TM gives platinum replacing silicon in stannite Cu2HgSiTe4 [I-42m] (1 out of 5) a computed energy gap between occupied and unoccupied states of 0.000 eV.

r2SCAN+U gives BaCr(BO3)2 [P-1] a G-modulus of 41.5 GPa, an elastic modulus (E) of 110 GPa, a Poisson ratio of 0.32, a theoretical density of 4.32 g cm⁻³, a bulk modulus B of 85.2 GPa and a universal elastic anisotropy index of 5.0.

LDA predicts that Cd5S4Te [I-4m2] has a frequency of the lowest Γ-point optical mode (negative values denote imaginary frequencies) of 29.59 1/cm.

HSE06+SOC predicts that p-type transport in indium monotelluride [R3m] has a S (600 K, doping 1e+18 cm⁻³) of 445 uV/K, a S (600 K, doping 1e+19 cm⁻³) of 253 uV/K and a S (600 K, doping 1e+20 cm⁻³) of 99 uV/K.

r2SCAN gives Mg3PdGa3 [C2/m] an elastic tensor component C11 of 143 GPa, an elastic tensor component C12 of 45.3 GPa, an elastic tensor component C13 of 46.5 GPa, an elastic tensor component C22 of 67.0 GPa, an elastic tensor component C23 of 48.4 GPa and an elastic tensor component C33 of 136 GPa.

r2SCAN, from the Fermi surface gives In3Sn [C2/m] an average unscreened plasma frequency of 9.20 eV.

r2SCAN gives MnRuRhSn [F-43m] an elastic tensor component C11 of 275 GPa, an elastic tensor component C12 of 153 GPa and an elastic tensor component C44 of 118 GPa.

r2SCAN gives La on Si(111) a specific interface energy γ_i of -2.55 J/m².

r2SCAN gives PtSiO4 [P2_1/c] a ΔH_f of -1.72 eV/atom.

HSE06 gives In4IBr3 [Cmmm] a computed band gap E_g of 1.38 eV.

As measured, CaSnO3 (Pnma) has a = 5.681, b = 7.906, c = 5.532 Å (diffraction, on the paper's own axes). PBE0 gives orthorhombic calcium stannate a lattice parameter along the a axis of 5.672 Å, a cell length b of 7.887 Å and a c-axis lattice parameter of 5.509 Å.

r2SCAN gives Zr2RhZn [P4/mmm] an occupation n_4d per Zr atom of 3.2, a mean energy of the filled zirconium 4d states measured from the Fermi level of -2.32 eV, an occupation n_4d per Rh atom of 8.3, a mean energy of the filled rhodium 4d states measured from the Fermi level of -3.10 eV, an occupation n_3d per Zn atom of 9.9 and a mean energy of the filled zinc 3d states measured from the Fermi level of -7.53 eV.

r2SCAN predicts that a (121)-oriented surface of Ho2AlSi2 [Immm] (terminated by Ho over Si) has an outward displacement of the outermost Ho atoms relative to the slab centre of -0.11 Å.

r2SCAN predicts that CaAgAu3 [Cmcm] has a reflectance (λ = 450 nm) of 54 %, a reflectance (λ = 550 nm) of 59 %, a reflectance (λ = 633 nm) of 67 % and a reflectance (λ = 650 nm) of 68 %.

AM05 gives La2Zn2AsSbO2 [P4mm] a second-order elastic constant C11 of 160.3 GPa, a second-order elastic constant C12 of 32.86 GPa, a second-order elastic constant C13 of 41.99 GPa, a second-order elastic constant C33 of 84.84 GPa and a second-order elastic constant C44 of -64.71 GPa.

As measured, AgCN (R3m) has a refractive index of 1.685 (at 589 nm, in the basal plane) and a refractive index of 1.94 (at 589 nm, along c, 298 K). r2SCAN+rVV10 shifted to the HSE06 gap predicts that silver cyanide [R3m] has a refractive index perpendicular to the c axis at 589 nm of 1.83 and a c-axis refractive index at 589 nm of 2.20.

r2SCAN gives Ca8Rh3Pt2 [Cmmm] an unscreened Drude plasma energy of 2.51 eV, a lowest principal unscreened plasma frequency of 2.33 eV, a lowest plasmon energy of 9.97 eV, a negative of the ratio of the real to the imaginary part of the permittivity at 633 nm of 0.37, a total solar absorptance of an opaque surface of 45 % and a daylight transmission at 10 nm thickness of 38 %.

PBEsol gives In4AlNSb4 [R3m] a frequency of the lowest Γ-point optical mode (negative values denote imaginary frequencies) of -214.1 1/cm.

PBEsol predicts that Zn2SnSiN4 [I-4] has a static relative permittivity of 11.3.

PBEsol gives Al2ZnSnN4 [Pm] (remark: doubtful) a static relative permittivity of 10.7.

AMSET (on r2SCAN's bands) gives MgGeAsP [I2_12_12_1] (light: 520, lifetime: 1, gap: G0W0, bands: semilocal) a μ_e in the photovoltaic cell of 282.4 cm2/V·s and a hole drift mobility in the PV cell of 299.5 cm2/V·s.

r2SCAN predicts that Zr3C [R-3m] has a λ_e-ph of 0.67, a share of the total EPC constant due to the three lowest-frequency phonon branches of 73 %, a superconducting critical temperature T_c of 3.2 K, a T_c^aniso of 5.3 K, a superconducting transition temperature from the McMillan formula of 3.5 K and a superconducting transition temperature from the Allen–Dynes formula of 3.7 K.

HSE06 gives SrCu2Al [R-3m] a frequency of the lowest Γ-point optical mode (negative values denote imaginary frequencies) of 73.00 1/cm.

DD-RSH-CAM predicts that silicon replacing nitrogen in molybdenum dinitride [P6_3/mmc] has an ε(-1/0) − E_v of 0.03 eV and an E_c − ε(-1/0) of 1.44 eV.

r2SCAN+SOC gives CsPbTlCl6 [P312] (under biaxial strain of +2% in the (11-20) plane) an elastic strain energy of 0.800 meV per atom and a mean in-plane normal stress in the tension-positive convention of 0.178 GPa.

r2SCAN+rVV10 gives Na2SnBr6 [P-31m] an average electron effective mass of 0.70 m_e.

r2SCAN+SOC predicts that BaSrH4 [P4/mmm] has a spin splitting of the valence band of 0.00 meV, a k-linear spin-splitting coefficient of the valence band of 0.00 eV Å, a conduction band spin-splitting energy of 0.00 meV and a conduction band spin splitting parameter α_c of 0.00 eV Å.

r2SCAN gives CuAlF6 [R-3] (at T = 600 K) a cubic-to-harmonic force ratio in percent at classical thermal displacements of 23, a percentage contribution of four-phonon processes to the scattering of heat-carrying phonons of 10 and a percentage contribution of tunneling to thermal conductivity of 7.

r2SCAN gives Gd2BiAuO6 [P-1] a ΔE to next VB (same spin) of 0.11 eV.

r2SCAN+rVV10 predicts that HgCd2Se2S [Cmc2_1] (at T = 300 K) has a lattice thermal conductivity along the a axis of 0.93 W/m-K, a lattice thermal conductivity κ_l in the b direction of 0.85 W/m-K and a lattice thermal conductivity κ_l in the c direction of 1.1 W/m-K.

r2SCAN gives La4MgNi [F-43m] a real part of the relative permittivity at 633 nm of -13 and an imaginary part of the dielectric constant at a wavelength of 633 nm of 20.

HSE06 predicts that Sr on Hf's site next to Ta on Hf's site in HfZrO4 [Pc] (an ordered alloy) has a metastable ε(-1/0) − E_v of 0.90 eV, a metastable E_c − ε(-1/0) of 4.68 eV, a metastable ε(-4/-3) − E_v of 5.45 eV and a metastable E_c − ε(-4/-3) of 0.13 eV.